Compound; Symmetry; System; Method; Remark; Result; experiment
Sc3NiIn2; P4/mmm, tetragonal; -; PBEsol+DMFT; -; electronic heat capacity coefficient 11.352 mJ/(mol K²); -
NaGeNbO5; P2_1/c, monoclinic; -; r²SCAN; -; "phonon entropy at 50 K 10.4 J/(mol K); phonon entropy at 100 K 40.8 J/(mol K); phonon entropy at 200 K 104.8 J/(mol K); phonon entropy at 298 K 159.2 J/(mol K); phonon entropy at 600 K 276.8 J/(mol K); phonon entropy at 1000 K 373.6 J/(mol K)"; -
EuCuP2O7; P-1, triclinic; -; r²SCAN; -; "ΔE_hull 0.0 meV/atom; cohesive energy (E_coh) 5.43 eV per atom; density of states at the Fermi level 0.64 per eV per atom; γ_band 16.5 mJ/(mol K²); crystal density 5.04 g/cm^3"; -
Pd5AlP; P4/mmm, tetragonal; -; r²SCAN; -; "ΔE_hull 0.0 meV/atom; cohesive energy (E_coh) 4.60 eV per atom; density of states at the Fermi level 0.13 per eV per atom; γ_band 2.17 mJ/(mol K²); crystal density 9.55 g/cm^3"; -
Sc2Pd4GeSi; Amm2, orthorhombic; -; r²SCAN; -; "ΔE_hull 39 meV/atom; cohesive energy (E_coh) 5.02 eV per atom; density of states at the Fermi level 0.39 per eV per atom; γ_band 7.36 mJ/(mol K²); crystal density 7.88 g/cm^3"; -
Y2CuAl8; P4/mmm; -; r²SCAN; -; "ΔE_hull 51 meV/atom; cohesive energy (E_coh) 4.06 eV per atom; density of states at the Fermi level 0.33 per eV per atom; γ_band 8.6 mJ/(mol K²); crystal density 3.78 g/cm^3"; -
YAl3N4; Cm, monoclinic; -; r²SCAN; -; "C_V at 50 K 10.4 J/(mol K); C_V at 100 K 37.6 J/(mol K); C_V at 200 K 95.2 J/(mol K); C_V at 298 K 134.4 J/(mol K); C_V at 600 K 178.4 J/(mol K); C_V at 1000 K 191.2 J/(mol K)"; -
anatase TiO2; I4_1/amd, tetragonal; -; r²SCAN; -; "V(300 K) 11.51 Å^3/atom; density at 300 K 3.84 g/cm^3; static bulk modulus 190 GPa; bulk modulus (0 K) 186 GPa; bulk modulus (300 K) 185 GPa; heat capacity C_p at 300 K 56.1 J/(mol K)"; volume = 11.37 Å³/atom (298 K, diffraction), density = 3.893 g/cm³ (anatase, 298 K, X-ray diffraction), bulk modulus = 178 GPa (powder, high-pressure X-ray diffraction), heat capacity = 56.7 J/(mol K) (anatase, 298 K)
Ba2Ga2Sn3; C2/m, monoclinic; -; r²SCAN; -; "ΔE_hull 64 meV/atom; cohesive energy (E_coh) 3.36 eV per atom; density of states at the Fermi level 0.34 per eV per atom; γ_band 5.53 mJ/(mol K²); crystal density 5.87 g/cm^3; formation energy with SOC -0.566 eV per atom"; -
eta-AuSn4; Ccce; -; r²SCAN; -; "specific heat (300 K) 0.192 J g⁻¹ K⁻¹; electronic specific heat C_el 1.5 J/(mol K)"; -
Lu2Zn2O5; C2/m, monoclinic; -; PET-MAD, harmonic, at constant volume, on a structure that the potential relaxed and DFT didn't; -; lattice specific heat C_v at 298 K (harmonic phonons, ML potential) 183.6 J/(mol K); -
Rb3Ag2MnCl9; P-3m1; -; r2SCAN+U+rVV10; -; "ΔE_hull 9 meV/atom; density of states at the Fermi level 0.29 per eV per atom; γ_band 10.2 mJ/(mol K²); crystal density 3.66 g/cm^3"; -
CaY3S4; Pmmm, orthorhombic; -; r²SCAN; -; "ΔE_hull 9 meV/atom; cohesive energy (E_coh) 5.59 eV per atom; density of states at the Fermi level 0.35 per eV per atom; γ_band 6.72 mJ/(mol K²); crystal density 4.21 g/cm^3"; -
BaNi; P6_3/mmc, hexagonal; using the BaPt cell parameters; PBEsol+DMFT; -; electronic heat capacity coefficient 1.610 mJ/(mol K²); -
LaCo2Ge; P6_3/mmc, hexagonal; -; r²SCAN; -; "ΔE_hull 193 meV/atom; cohesive energy (E_coh) 4.60 eV per atom; density of states at the Fermi level 0.86 per eV per atom; γ_band 8.12 mJ/(mol K²); crystal density 7.12 g/cm^3"; -
Ti4FeZn; P4/mmm; -; PBEsol+DMFT; -; electronic heat capacity coefficient 10.350 mJ/(mol K²); -
BaRhSbF; P4/nmm; -; r²SCAN; -; "ΔE_hull 1 meV/atom; cohesive energy (E_coh) 4.81 eV per atom; density of states at the Fermi level 0.34 per eV per atom; γ_band 3.24 mJ/(mol K²); crystal density 6.89 g/cm^3; formation energy with SOC -2.078 eV per atom"; -
NiB4; R-3m, rhombohedral; -; PBEsol+DMFT; -; electronic heat capacity coefficient 1.955 mJ/(mol K²); -
Ba8RhAu2Sn; P2/m, monoclinic; -; r²SCAN; -; "ΔE_hull 89 meV/atom; cohesive energy (E_coh) 3.11 eV per atom; density of states at the Fermi level 0.85 per eV per atom; γ_band 24.1 mJ/(mol K²); crystal density 4.82 g/cm^3; formation energy with SOC -0.454 eV per atom"; -
Mn2C; Pnnm, orthorhombic; -; PBEsol+DMFT; -; electronic heat capacity coefficient 21.891 mJ/(mol K²); -
TiB; P2_1/m, monoclinic; -; PBEsol+DMFT; -; electronic heat capacity coefficient 2.690 mJ/(mol K²); TiB (Pnma): Sommerfeld coefficient = 2.96 mJ/(mol K²)
half-Heusler LuNiSb; -; at a pressure of 2 GPa; PET-OMAD-S (machine-learned potential); -; "lowest zone-center optical phonon frequency (negative if imaginary) 160.9 cm⁻¹; mean linear expansion coefficient α at 300 K 9.220 ×10⁻⁶ K⁻¹; Grüneisen constant γ at 300 K 1.428; heat capacity C_p at 300 K 72.54 J/(mol K); absolute entropy at 298.15 K 109.83 J/(mol K)"; -
Mg3Ta6O11; P-3m1, trigonal; -; first-order quasi-harmonic phonons in HSE06 (with r2SCAN's k-mesh correction); -; "coefficient of linear thermal expansion α_L at 300 K, averaged over directions (HSE06 hybrid functional) 5.3 ×10⁻⁶ K⁻¹; HSE06 mean CLTE, 300 K to 1000 K 6.6 ×10⁻⁶ K⁻¹; thermodynamic Grüneisen parameter at 300 K calculated with the HSE06 hybrid functional 1.18; rate of pressure rise with temperature at constant volume (HSE06, 300 K) 3.18 MPa/K; Reuss bulk modulus B_R at 300 K (HSE06) 199.7 GPa; specific heat at constant pressure at 300 K calculated with HSE06 386 J/(mol K)"; -
TaRh6Zn5; Cmmm, orthorhombic; -; r²SCAN; -; "ΔE_hull 0.0 meV/atom; cohesive energy (E_coh) 4.58 eV per atom; density of states at the Fermi level 0.36 per eV per atom; γ_band 10.1 mJ/(mol K²); crystal density 11.37 g/cm^3; formation energy with SOC -0.579 eV per atom"; -
RbCe2S6; Immm; -; r2SCAN+rVV10; -; "ΔE_hull 0.0 meV/atom; cohesive energy (E_coh) 4.83 eV per atom; density of states at the Fermi level 0.52 per eV per atom; γ_band 11.07 mJ/(mol K²); crystal density 3.97 g/cm^3"; -
Nb3Cr2Mn7; R-3m, rhombohedral; -; r²SCAN; -; "ΔE_hull 167 meV/atom; cohesive energy (E_coh) 3.93 eV per atom; density of states at the Fermi level 0.62 per eV per atom; γ_band 17.5 mJ/(mol K²); crystal density 7.26 g/cm^3"; -
LiCaTlPb; F-43m, cubic; -; r²SCAN; -; "ΔE_hull 2 meV/atom; cohesive energy (E_coh) 2.59 eV per atom; density of states at the Fermi level 0.018 per eV per atom; γ_band 0.16 mJ/(mol K²); crystal density 7.31 g/cm^3; formation energy with SOC -0.481 eV per atom"; -
Ga3AlBSb5; Imm2, orthorhombic; -; GGA-PBEsol; -; "lowest zone-center optical phonon frequency (negative if imaginary) 43.06 cm⁻¹; mean linear expansion coefficient α at 300 K 4.788 ×10⁻⁶ K⁻¹; Grüneisen constant γ at 300 K 0.587; heat capacity C_p at 300 K 230.0 J/(mol K); absolute entropy at 298.15 K 353.5 J/(mol K)"; -
NaLiPb2Br6; R3, rhombohedral; -; r2SCAN+rVV10; -; "C_V at 50 K 140 J/(mol K); C_V at 100 K 205 J/(mol K); C_V at 200 K 236 J/(mol K); C_V at 298 K 243 J/(mol K); C_V at 600 K 248 J/(mol K); C_V at 1000 K 249 J/(mol K)"; -
YRuSi; Pnma; -; r²SCAN; -; "ΔE_hull 20 meV/atom; cohesive energy (E_coh) 5.89 eV per atom; density of states at the Fermi level 0.76 per eV per atom; γ_band 5.40 mJ/(mol K²); crystal density 6.76 g/cm^3"; -
Ca2NiPtN; P4/mmm; -; PBEsol+DMFT; -; electronic heat capacity coefficient 8.095 mJ/(mol K²); -
Ni3P glass; -; -; r²SCAN; a learned potential made the glass; "S_vib at T = 300 K 3.43 k_B per atom; energy of zero-point motion 41.0 meV/atom"; -